formula; symmetry; case; method; remark; result; experimental value
NiTeS; P3m1; -; r2SCAN+rVV10; -; "energy above hull 80 meV/atom; cohesive energy 3.77 eV/atom; states at Fermi level 0.39 per eV per atom; unenhanced Sommerfeld coefficient 2.76 mJ/(mol K²); density 6.52 g/cm³; formation energy with spin-orbit coupling -0.275 eV/atom"; -
tantalum arsenide (TaAs); I4_1md; -; r2SCAN; -; "volume at 300 K 17.45 Å³/atom; density at 300 K 12.17 g/cm³; static bulk modulus 186 GPa; bulk modulus at 0 K 184 GPa; bulk modulus at 300 K 182 GPa; heat capacity at constant pressure at 300 K 47.0 J/(mol K)"; -
Y4Pt2O; P21/m; -; r2SCAN; -; "energy above hull 71 meV/atom; cohesive energy 6.06 eV/atom; states at Fermi level 0.69 per eV per atom; unenhanced Sommerfeld coefficient 11.34 mJ/(mol K²); density 7.72 g/cm³; formation energy with spin-orbit coupling -1.663 eV/atom"; -
Pa3CeRb4S12; Im-3m; -; r2SCAN+rVV10; -; "energy above hull 56 meV/atom; cohesive energy 5.00 eV/atom; states at Fermi level 0.34 per eV per atom; unenhanced Sommerfeld coefficient 16.2 mJ/(mol K²); density 4.44 g/cm³; formation energy with spin-orbit coupling -1.749 eV/atom"; -
ZrPt4; Imma; -; r2SCAN; -; "energy above hull 53 meV/atom; cohesive energy 6.54 eV/atom; states at Fermi level 0.57 per eV per atom; unenhanced Sommerfeld coefficient 6.70 mJ/(mol K²); density 17.7 g/cm³; formation energy with spin-orbit coupling -0.831 eV/atom"; -
Al7Nb6; R-3m; -; PBEsol+DMFT; -; electronic heat capacity coefficient γ 25.60 mJ/(mol K²); -
TiZrHf; P6_3/mmc; -; r2SCAN; -; "energy above hull 16 meV/atom; cohesive energy 5.59 eV/atom; states at Fermi level 0.74 per eV per atom; unenhanced Sommerfeld coefficient 5.22 mJ/(mol K²); density 8.43 g/cm³; formation energy with spin-orbit coupling -0.011 eV/atom"; -
Ga2Cu2Ca5As4S2; R-3m; -; r2SCAN+rVV10, harmonic; -; "ratio of the lowest phonon gap's upper edge to its lower (1 if there is no gap) by r2SCAN 1; zero-point energy by r2SCAN 32.1 meV per atom; vibrational entropy at 298 K by r2SCAN 483 J/(mol K)"; -
ZnRh2Y; P4/mmm; -; r2SCAN; -; "energy above hull 14 meV/atom; cohesive energy 4.79 eV/atom; states at Fermi level 0.38 per eV per atom; unenhanced Sommerfeld coefficient 3.60 mJ/(mol K²); density 9.19 g/cm³"; -
GaNi2V; P4/mmm; -; PBEsol+DMFT; -; electronic heat capacity coefficient γ 12.156 mJ/(mol K²); -
Cu4Rh3; I4/mmm; -; PBEsol+DMFT; -; electronic heat capacity coefficient γ 19.257 mJ/(mol K²); -
CoLa; P6_3/mmc; (0001) biaxial strain, ε_∥ = +1%, ε_⊥ = 0; PBEsol+DMFT; -; electronic heat capacity coefficient γ 17.356 mJ/(mol K²); -
Ga2Fe6N; P4/mmm; -; r2SCAN; -; "energy above hull 99 meV/atom; cohesive energy 4.38 eV/atom; states at Fermi level 0.33 per eV per atom; unenhanced Sommerfeld coefficient 7.11 mJ/(mol K²); density 7.80 g/cm³"; -
Mg7Sc; I4/mmm; -; r2SCAN; -; "energy above hull 0.0 meV/atom; cohesive energy 2.02 eV/atom; states at Fermi level 0.52 per eV per atom; unenhanced Sommerfeld coefficient 9.76 mJ/(mol K²); density 1.96 g/cm³"; -
MoGa2O6; P4_2/mnm; -; r2SCAN+U+rVV10, harmonic; -; "ratio of the lowest phonon gap's upper edge to its lower (1 if there is no gap) by r2SCAN+U 1.01; zero-point energy by r2SCAN+U 72.0 meV per atom; vibrational entropy at 298 K by r2SCAN+U 154.8 J/(mol K)"; -
monoclinic HfO2; P21/c; at 2 GPa; PET-OMAD-S (machine-learned potential); -; "lowest optical phonon at the zone centre (negative if imaginary) 130.8 cm⁻¹; mean linear thermal expansion coefficient at 300 K 9.530 10⁻⁶/K; mean Grüneisen parameter at 300 K 1.541; heat capacity at constant pressure at 300 K 57.45 J/(mol K); entropy at 298.15 K 55.47 J/(mol K)"; "HfO2 (P21/c) at ambient pressure: heat capacity = 60.3 J/(mol K) (298.15 K, evaluated compilation); HfO2 (monoclinic, P21/c) at ambient pressure: linear thermal expansion coefficient = 6.1 10⁻⁶/K, standard entropy = 59.4 J/(mol K) (298 K)"
SnAu4Mn; P4/mmm; -; r2SCAN; -; "energy above hull 59 meV/atom; cohesive energy 3.51 eV/atom; states at Fermi level 0.30 per eV per atom; unenhanced Sommerfeld coefficient 4.20 mJ/(mol K²); density 14.43 g/cm³; formation energy with spin-orbit coupling -0.143 eV/atom"; -
MnYSiN; P4/nmm; -; r2SCAN; -; "energy above hull 103 meV/atom; cohesive energy 5.25 eV/atom; states at Fermi level 0.42 per eV per atom; unenhanced Sommerfeld coefficient 3.96 mJ/(mol K²); density 5.43 g/cm³"; -
ZnS; P3m1; -; r2SCAN; -; "volume at 300 K 19.73 Å³/atom; density at 300 K 4.10 g/cm³; static bulk modulus 78 GPa; bulk modulus at 0 K 77 GPa; bulk modulus at 300 K 76 GPa; heat capacity at constant pressure at 300 K 45.2 J/(mol K)"; "ZnS (10-layer polytype, P63mc): volume = 19.76 Å³/atom (diffraction); ZnS (F-43m): heat capacity = 46 J/(mol K) (298.15 K, evaluated table of thermochemical data); ZnS (phase not stated): bulk modulus = 77.1 GPa; ZnS (wurtzite, P63mc): density = 4.1 g/cm³ (300 K)"
W4Ti2CN5; P3m1; -; PBEsol+DMFT; -; electronic heat capacity coefficient γ 14.29 mJ/(mol K²); -
FeCu2O4; I4_1/amd; -; r2SCAN+U; -; "energy above hull 100 meV/atom; states at Fermi level 0.36 per eV per atom; unenhanced Sommerfeld coefficient 5.95 mJ/(mol K²); density 5.34 g/cm³"; -
Pt3Ga2Ge; P21/m; -; r2SCAN; -; "energy above hull 77 meV/atom; cohesive energy 5.00 eV/atom; states at Fermi level 0.25 per eV per atom; unenhanced Sommerfeld coefficient 3.54 mJ/(mol K²); density 13.75 g/cm³; formation energy with spin-orbit coupling -0.536 eV/atom"; -
Cs5As2Br12; R-3m; -; r2SCAN+rVV10; -; "energy above hull 50 meV/atom; cohesive energy 2.77 eV/atom; states at Fermi level 0.49 per eV per atom; unenhanced Sommerfeld coefficient 22.0 mJ/(mol K²); density 4.01 g/cm³"; -
Al2AuCuTe4; I-42m; element: Cu; r2SCAN+rVV10, harmonic, at constant volume; -; harmonic heat capacity at 298 K by r2SCAN 188.0 J/(mol K); -
CuCoRhW; F-43m; -; PBEsol+DMFT; -; electronic heat capacity coefficient γ 13.772 mJ/(mol K²); -
Mn2CaP2; I4/mmm; (001) plane strained biaxially by -1%; PBEsol+DMFT; -; electronic heat capacity coefficient γ 45.995 mJ/(mol K²); -
RhCoAs2(010) slab; P2_1/m; slab thickness = 3.5 Å; PBEsol+DMFT; -; electronic heat capacity coefficient γ 11.056 mJ/(mol K²); -
Y3IrSe2; Fddd; -; r2SCAN; -; "energy above hull 20 meV/atom; cohesive energy 5.76 eV/atom; states at Fermi level 0.64 per eV per atom; unenhanced Sommerfeld coefficient 9.00 mJ/(mol K²); density 6.98 g/cm³; formation energy with spin-orbit coupling -1.659 eV/atom"; -
RhNiAs; F-43m; -; PBEsol+DMFT; -; electronic heat capacity coefficient γ 5.094 mJ/(mol K²); -
Bi2IrMg8; C2/m; -; r2SCAN; -; "energy above hull 89 meV/atom; cohesive energy 2.51 eV/atom; states at Fermi level 0.28 per eV per atom; unenhanced Sommerfeld coefficient 7.2 mJ/(mol K²); density 5.32 g/cm³; formation energy with spin-orbit coupling -0.178 eV/atom"; -
zirconium; Fm-3m; -; PBEsol with the coupling to phonons; -; Sommerfeld coefficient γ 7.79 mJ/(mol K²); Zr (P63/mmc): Sommerfeld coefficient = 2.77 mJ/(mol K²)
amorphous Te-Ge-Sb (25 at.% Ge and 25 at.% Sb, balance Te); -; -; r2SCAN+rVV10; a learned potential made the glass; "vibrational entropy at 300 K 5.75 k_B per atom; zero-point energy 19.0 meV/atom"; -